First-principles data

[optB88-vdW] BiCuOSe (bismuth copper selenium oxide) (P4/nmm): longitudinal velocity of sound = 3.74 km/s, S-wave velocity VS = 1.89 km/s, characteristic Debye temperature Θ = 240 K; vs lab value: longitudinal speed of sound 3290 m/s (298 K), transverse speed of sound 1900 m/s, Debye temperature 243 K (polycrystal, from elastic constants, from ultrasonic speeds of sound)
[r²SCAN+rVV10] amorphous Si₀.₆₅Sr₀.₂B₀.₁₅O₀.₇₄N₀.₆₆ (remark: a learned potential made the glass): longitudinal sound velocity vl = 6.31 km/s, transverse sound speed cT = 3.52 km/s
[MS2] Ni₃S₂ (trinickel disulphide) (R32): longitudinal velocity of sound = 5.77 km/s, S-wave velocity VS = 3.15 km/s, characteristic Debye temperature Θ = 442 K
[r²SCAN+D4] spinel mercury chromium selenide: longitudinal velocity of sound = 4.11 km/s, S-wave velocity VS = 2.02 km/s, characteristic Debye temperature Θ = 238 K; vs lab value: Debye temperature 540 K (spinel, high temperature range)
[r²SCAN+rVV10] amorphous SiO₂–BaO–B₂O₃ (57.1 mol% SiO₂, 33 mol% BaO, 9.9 mol% B₂O₃) (remark: a learned potential made the glass): longitudinal sound velocity vl = 4.17 km/s, transverse sound speed cT = 2.27 km/s
[OFR2] rutile manganous fluoride: longitudinal velocity of sound = 5.72 km/s, S-wave velocity VS = 2.55 km/s, characteristic Debye temperature Θ = 353 K; vs lab value: longitudinal speed of sound 5.738 km/s (rutile, 298 K, isotropic Hill average from single-crystal elastic constants, resonance), transverse speed of sound 2.841 km/s (rutile, 300 K, Hill average of single-crystal constants, pulse ultrasonic), Debye temperature 397.6 K (rutile, 298 K, from elastic constants, from Hill average sound velocities at room temperature, resonance)
[revPBE] YCo₃B₂ (P6/mmm): longitudinal velocity of sound = 7.07 km/s, S-wave velocity VS = 4.10 km/s, characteristic Debye temperature Θ = 607 K; vs lab value: Debye temperature 573 K (calorimetric, specific heat)